With r²SCAN+rVV10, we obtain for CsRb$_{2}$YBr$_{6}$ [C2/c, monoclinic] a computed band-gap energy of 4.75 eV.
Calculations on LaYCd4 [Pmmm] with r²SCAN yield a computed band-gap energy of 0.00 eV.
Calculations on Sb2SeTe2 [R3m] with PBE+D3(BJ) yield a computed band-gap energy of 0.16 eV. In the lab, Sb2SeTe2 (alloy, R-3m) shows a band gap of 0.42 eV (98 K, FTIR).
Calculations on SiO2 [P6222] with r²SCAN yield a computed band-gap energy of 6.12 eV. In experiments on SiO2 (phase not stated), the band gap is 9.0 eV (300 K).
Calculations on a two-dimensional crystal of WMoSe$_{4}$ (+2.25% uniaxial strain along a shortest lattice vector) with revPBE yield a computed band-gap energy of 1.49 eV.
Calculations on Cs$_{3}$LiSn$_{4}$ [P$\bar{1}$, triclinic] with HSE06 yield a computed band-gap energy of 1.39 eV.
Calculations on NaB$_{2}$AsO$_{6}$ [Fdd2, orthorhombic] with HSE06 yield a computed band-gap energy of 6.09 eV.
Calculations on LiYF4 [P3] with r²SCAN0 yield a computed band-gap energy of 11.85 eV. Experimentally, LiYF4 (I41/a) has an optical gap of 10.7 eV (single crystal, reflection spectra).
With rSCAN, we obtain for CaCuN [P6$_{3}$/mmc, hexagonal] a computed band-gap energy of 0.00 eV.
With LAK, we obtain for a (001)-oriented monoclinic zirconia surface (10.4 Å film) a computed band-gap energy of 3.96 eV. In the lab, bulk ZrO2 (P21/c) shows a band gap of 5.5 eV.
Calculations on SrZn$_{2}$N$_{2}$ [P$\bar{3}$m1, trigonal] with HSE06@PBE yield a computed band-gap energy of 1.78 eV. In the lab, it shows a band gap of 1.6 eV (powder).
With PBE, we obtain for CaF2-type nickel disilicide (at 10 GPa) a computed band-gap energy of 0.00 eV.